DFT results

C6H18Cl4P2Si (P21/c); r2SCAN+rVV10; V/N: 10.8 Å³ per atom [expt.: volume 11.17 Å³/atom (120 K, diffraction)]
IrPtNi3Al5 (P4mm), -1.2% (001) biaxial strain; DFT (r2SCAN); V/N: 12.6 Å³ per atom
FeCo3Cd4 (P4/mmm); DFT-PBEsol; V/N: 14.8 Å³ per atom
Co2GaGe (Fm-3m); DFT (r2SCAN); V/N: 11.8 Å³ per atom
RbCeCuCl6 (P-1); r2SCAN+rVV10; V/N: 30.9 Å³ per atom
Ti7CoCu8 (Pmm2), -3% uniaxial deformation along [001]; DFT (r2SCAN); V/N: 13.6 Å³ per atom
Hf2C (R-3m); r2SCAN+D3(BJ)+SOC; V/N: 16.1 Å³ per atom
Al5P3As2 (R3m); GFN1-xTB (tight binding); V/N: 21.5 Å³ per atom
zirconium disilicide (P21/m); hybrid DFT (HSE06); V/N: 16.5 Å³ per atom [expt.: ZrSi2 (Cmcm): volume 16.71 Å³/atom (diffraction)]
EuCrTeO6 (P-31c); DFT (r2SCAN); V/N: 12.8 Å³ per atom
silicon carbide (Imm2), +1.6% (100) biaxial strain; DFT (r2SCAN); V/N: 11.2 Å³ per atom [expt.: unstrained SiC (R3m): volume 10.33 Å³/atom (diffraction)]
Sr2In2O5 (Pbcm); hybrid DFT (HSE06); V/N: 15.5 Å³ per atom [expt.: Sr2In2O5 (Ima2): volume 15.46 Å³/atom (diffraction)]
ErNiSi3 (Cmmm); DFT (r2SCAN); V/N: 15.9 Å³ per atom [expt.: volume 16.12 Å³/atom (295 K, diffraction)]
Ta2V4Au3C3 (C2/c); DFT (r2SCAN); V/N: 13.2 Å³ per atom
Ag2B2S3Se (C2), ordered C2 structure with 46% unlike-atom pairs; DFT-PBEsol; V/N: 16.3 Å³ per atom
zinc azide (C2); DFT (r2SCAN); V/N: 14.1 Å³ per atom
LaCuS2 (Pmma); DFT-PBEsol; V/N: 23.8 Å³ per atom [expt.: LaCuS2 (P21/c): volume 20.70 Å³/atom (diffraction)]
SrZnO2 (Pnma); r2SCAN+D3(BJ)-ATM; V/N: 13.6 Å³ per atom [expt.: volume 13.90 Å³/atom (diffraction)]
δ-niobium nitride; rev-vdW-DF2; V/N: 10.7 Å³ per atom [expt.: volume 10.52 Å³/atom (diffraction)]
HfTiSnS6 (R-3), +2.25% uniaxial strain along [11-20]; HSE06+D3; V/N: 22.4 Å³ per atom
Zr3TaMoTc3C4 (P4mm); DFT (r2SCAN); V/N: 13.3 Å³ per atom
KFeO3 (Pm-3m); CHGNet 0.3.0 (machine-learned potential); V/N: 12.2 Å³ per atom
Rb2AgAuTe2 (P-6m2); hybrid DFT (HSE06); V/N: 34.7 Å³ per atom
K2NiF4-type dicalcium silicate; DFT (r2SCAN); V/N: 10.6 Å³ per atom [expt.: Ca2SiO4 (P21/c): volume 12.32 Å³/atom (diffraction)]